{"compound": "ScAgSn", "space_group": "P63mc", "system": "Cd substituting for Sn, 1 in 12", "method": "BEEF-vdW", "remark": "doubtful: it includes the strain energy of another functional's geometry", "substitution energy [eV]": 1.10}
{"compound": "Y2PtCu", "space_group": "P21/m", "method": "r2SCAN", "hyperbolic window width [eV]": 0.00, "average interband ε₂ between 800 and 2500 nm": 39}
{"compound": "hexagonal Mn4AuGaC2", "space_group": "P-6m2, no. 187", "method": "r2SCAN", "nearest-neighbour bond length d(Mn–C) [Å]": 1.99, "nearest-neighbour bond length d(Mn–Ga) [Å]": 2.66, "nearest-neighbour bond length d(Mn–Au) [Å]": 2.79}
{"compound": "hexagonal La2NiCuGe2", "space_group": "P-6m2, no. 187", "system": "-1% biaxial strain in the (0001) plane", "method": "r2SCAN", "computed bandgap energy [eV]": 0.00}
{"compound": "monolayer SnSe on Os(10-10)", "method": "r²SCAN+rVV10", "remark": "the sheet didn't stay whole", "ideal work of separation (unrelaxed) [J m⁻²]": 3.30, "height of the monolayer above the substrate surface [Å]": 1.99, "contact work function [eV]": 5.18, "vacuum level change (sheet-covered minus bare surface) [eV]": -0.837}
{"compound": "triclinic La17Sn6RuO36", "space_group": "P1, no. 1", "method": "r2SCAN", "mass per unit volume [g/cm^3]": 5.95, "signed distance to the hull of all other phases (positive above) [meV atom⁻¹]": 170, "cohesive energy per atom [eV/atom]": 6.24}
{"compound": "rhombohedral La8GeAs3Te4", "space_group": "R-3m, no. 166", "method": "r²SCAN+rVV10", "5d-projected electron count per La site in the occupied bands": 2.0, "4f-projected electron count per La site in the occupied bands": 0.2, "occupied La 4f band centre relative to E_F [eV]": -2.16, "4s-projected electron count per Ge site in the occupied bands": 1.3, "occupied Ge 4s band centre relative to E_F [eV]": -7.73, "4p-projected electron count per Ge site in the occupied bands": 3.0}
{"compound": "NaPd2Pb", "space_group": "Fm-3m", "method": "r²SCAN+rVV10", "magnetization M [μB per atom]": 0.00}
{"compound": "Mg6IrPd5", "space_group": "Cmmm", "method": "r2SCAN", "plasma frequency ω_p [eV]": 5.44, "root mean square (RMS) electron velocity on the Fermi surface [×10⁵ m/s]": 7.60, "product of electrical resistivity ρ and carrier mean free path λ [×10⁻¹⁶ Ω m²]": 14.3, "smallest intraband plasma frequency [eV]": 4.99, "maximum plasma energy ħω_p [eV]": 5.74, "figure of merit ρλ along the optimal transport axis [×10⁻¹⁶ Ω m²]": 13.1}
{"compound": "tetragonal Ti4CO", "space_group": "I41md, no. 109", "method": "r2SCAN", "remark": "metallic, and in good metals electrons carry most of the heat", "carrier thermal conductivity at room temperature according to the Wiedemann–Franz law [W/mK]": 20, "B/G ratio": 1.84, "longitudinal elastic wave velocity (v_l) [km s⁻¹]": 8.37, "transverse sound velocity [km s⁻¹]": 4.70, "Debye velocity [km s⁻¹]": 5.23, "Debye temperature [K]": 669, "minimum lattice contribution to the thermal conductivity [W/mK]": 1.8}
{"compound": "MnFe2Co3", "space_group": "P4/mmm", "system": "+2.4% biaxial strain in the (110) plane, other dimensions held", "method": "MEAM (force field)", "softest optical mode frequency at q = 0 (negative if unstable) [cm⁻¹]": 129.2}
{"compound": "monoclinic Sr2Ge3O8", "space_group": "C2/m, no. 12", "system": "Cl_{O}, site 4i at 0.4 0 0.53", "method": "DD-RSH-CAM", "remark": "further charges may be stable", "trap level E_t − E_v (+/0) [eV]": 5.59, "trap depth E_c − E_t (+/0) [eV]": 0.89, "trap level E_t − E_v (0/-) [eV]": 5.79, "trap depth E_c − E_t (0/-) [eV]": 0.68}
{"compound": "cubic Ra2SrTeO6", "space_group": "Fm-3m, no. 225", "method": "HSE06", "computed bandgap energy [eV]": 4.97}
{"compound": "PbFI", "system": "sheet", "method": "HSE06", "lattice constant a [Å]": 4.194, "mean nearest-neighbor separation [Å]": 2.834, "out-of-plane distance between the outermost atoms [Å]": 6.180}
{"compound": "tetragonal Ti5MoBi2", "space_group": "I4/mmm, no. 139", "method": "r2SCAN", "elastic stiffness constant C11 [GPa]": 211, "elastic stiffness constant C12 [GPa]": 80.5, "elastic stiffness constant C13 [GPa]": 77.1, "elastic stiffness constant C33 [GPa]": 236, "elastic stiffness constant C44 [GPa]": 58.8, "elastic stiffness constant C66 [GPa]": 49.2}
{"compound": "monoclinic C6HI2N3O6", "space_group": "C2, no. 5", "method": "rVV10", "ΔH_f [eV/atom]": -0.08}
{"compound": "triclinic Fe10O11(100) slab", "space_group": "P-1, no. 2", "system": "O-terminated, with Fe and FeO beneath", "method": "r²SCAN+U", "mean tensile surface stress (τ_11 + τ_22)/2 [N/m]": 0.9}
{"compound": "CuSbS2", "space_group": "P-1", "method": "r²SCAN+rVV10", "hole density-of-states effective mass [m_e]": 1.7, "effective DOS N_v (T = 300 K) [per cm³]": 5.8e+19, "energy separation between the two highest valence bands [eV]": 0.41}
{"compound": "triclinic BaAg2CuV2O8", "space_group": "P-1, no. 2", "method": "r2SCAN", "shear modulus [GPa]": 22.5, "Young's modulus of elasticity [GPa]": 61.5, "lateral contraction ratio ν": 0.36, "mass per unit volume [g/cm^3]": 5.62, "K [GPa]": 68.7, "universal anisotropy index A^U": 2.3}
{"compound": "cubic rhodium(100)/tetragonal Ba4Sb2O(001) contact", "method": "r²SCAN+rVV10 with HSE06 band edges", "remark": "this method failed a lab check: a barrier's change between two metals on one substrate", "φ_Bn [eV]": -0.0861, "φ_Bp [eV]": 1.04}
{"compound": "monoclinic Na6Si3OS8", "space_group": "P21/c, no. 14", "method": "HSEsol", "ΔH_f [eV/atom]": -1.32}
{"compound": "CoNi2Cu2", "space_group": "P-3m1", "system": "(10-10) surface, 8.6 Å film", "method": "PBEsol+DMFT", "largest screened d-shell local moment in the paramagnetic phase [Bohr magnetons]": 1.298, "maximum instantaneous local moment of a d shell [Bohr magnetons]": 1.763, "m*/m_band": 2.871}
{"compound": "orthorhombic Ru7PtB16", "space_group": "Imm2, no. 44", "method": "r2SCAN", "bulk modulus B [GPa]": 289}
{"compound": "tetragonal FePd3", "space_group": "P4/mmm, no. 123", "method": "r2SCAN", "bulk modulus B [GPa]": 180, "experiment": "FePd3 (atomically ordered cubic (Cu3Au type), Pm-3m): bulk modulus 188 GPa (single crystal, high-pressure single-crystal neutron diffraction)"}
{"compound": "LaAg2Sn2", "space_group": "P4/nmm", "method": "r2SCAN", "L* value": 78, "CIE 1976 a* coordinate": 1, "CIELAB b* (+ yellow, − blue)": 1, "C*_ab": 1}
{"compound": "rhombohedral Al2S3 (aluminum sulfide)", "space_group": "R-3c, no. 167", "method": "r²SCAN+rVV10", "lattice thermal conductivity along the most conductive direction at room temperature (BTE, r2SCAN) [W/mK]": 13.67}
{"compound": "monoclinic Cu4Ag3", "space_group": "C2/m, no. 12", "method": "r2SCAN", "plasma frequency ω_p [eV]": 8.15, "root mean square (RMS) electron velocity on the Fermi surface [×10⁵ m/s]": 11.3, "product of electrical resistivity ρ and carrier mean free path λ [×10⁻¹⁶ Ω m²]": 8.61, "smallest intraband plasma frequency [eV]": 7.99, "maximum plasma energy ħω_p [eV]": 8.30, "figure of merit ρλ along the optimal transport axis [×10⁻¹⁶ Ω m²]": 8.24}
{"compound": "cubic Ba3Nb4O12", "space_group": "Im-3m, no. 229", "method": "r²SCAN+rVV10", "shear modulus [GPa]": 117, "Young's modulus of elasticity [GPa]": 292}
{"compound": "rhombohedral LiTi2IO6", "space_group": "R3, no. 146", "method": "SevenNet-0 (machine-learned potential)", "V/N [Å3/atom]": 11.4}
{"compound": "Dion–Jacobson CsBa2Ta3O10", "system": "Ta_{i}", "method": "r²SCAN with HSE06 band edges", "remark": "further charges may be stable", "zero-phonon transition energy for hole capture by the q = +4 defect [eV]": 2.95, "E_rel (h⁺ capture at q = +4) [eV]": 0.95, "average phonon energy for hole capture in charge state +4 [meV]": 67, "lower bound on the electron–phonon coupling strength (Huang–Rhys S) for hole capture at defect charge +4": 14.2, "classical hole capture barrier (q = +4) [eV]": 1.05, "emission peak energy for radiative hole capture in charge state +4 [eV]": 2.00}
{"compound": "trigonal La3Ga5SiO14 (langasite)", "space_group": "P3, no. 143", "method": "r²SCANh", "magnetization M [μB per atom]": 0.00}
{"compound": "monoclinic InAl7N8", "space_group": "Cm, no. 8", "method": "r2SCAN", "thermal expansion coefficient along the a axis at room temperature [ppm/°C]": 2.6, "thermal expansion coefficient along the b axis at room temperature [ppm/°C]": 3.4, "c-axis CTE at room temperature [ppm/°C]": 3.2}